Simulation summary

- orthorhombic RhNbO₄ (Cmcm): DFT (r2SCAN) ρ 6.48 g cm⁻³, decomposition energy ΔE_d (compound minus competing phases) 32 meV/atom, cohesive energy E_c 5.91 eV/atom
- tetragonal Pb₃ZrHf₂O₉ (P4mm): DFT (PBEsol) orientationally averaged effective hole mass (harmonic average) 0.570 m_e
- rhombohedral C (R-3m), two-dimensional (2D) nanosheet, 3 layers: DFT (LDA) cleavage energy 0.16 J/m2
- tetragonal NaGdPd₂F₈ (I422): DFT (r2SCAN) heat of formation -2.66 eV/atom
- tetragonal CaIn₈ (I4/mmm): DFT (r2SCAN) ρ 6.71 g cm⁻³, decomposition energy ΔE_d (compound minus competing phases) 37 meV/atom, cohesive energy E_c 2.52 eV/atom, N(E_F) 0.42 per eV per atom
- NiMnS2 (Pmc21): DFT (r2SCAN) ρ 3.90 g cm⁻³, cohesive energy E_c 4.18 eV/atom, N(E_F) 0.299 per eV per atom
- rhombohedral Li₃PtSi (R3m): DFT (r2SCAN) ρ 5.89 g cm⁻³, cohesive energy E_c 3.65 eV/atom, N(E_F) 0.164 per eV per atom
- rhombohedral GeSb₂Te₄ (R3m), two-dimensional (2D) nanosheet, 1 layer: rev-vdW-DF2 cleavage energy 0.39 J/m2
- NaCl-type SrO: DFT (PBE) volume per atom 17.5 Å3/atom [experimental value: volume 17.18 Å³/atom (diffraction)]
- tetragonal PtS (P4₂/mmc): r2SCAN, of the electrons alone, at long wavelengths optical refractive index 3.580, double refraction 0.726
- LaAlSn2 (Cmcm): DFT (r2SCAN) ρ 6.41 g cm⁻³, decomposition energy ΔE_d (compound minus competing phases) 81 meV/atom, cohesive energy E_c 3.98 eV/atom, N(E_F) 0.54 per eV per atom
- SnGe4Te5 (R3m): DFT (PBE) volume per atom 29.1 Å3/atom